DFT results

C54 TiSi2 in Fddd, +1% biaxial strain in the (001) plane by r²SCAN => volume per atom 14.2 A^3/atom; vs measured: unstrained TiSi2 (Fddd): volume 14.14 Å³/atom (diffraction)
LiInP2Se6 in P-31c by r2SCAN+rVV10 => volume per atom 24.0 A^3/atom
URhB4 in Cmmm by r²SCAN => volume per atom 10.3 A^3/atom
Rb3LuGe3O9 in Pna21 by r²SCAN => volume per atom 18.4 A^3/atom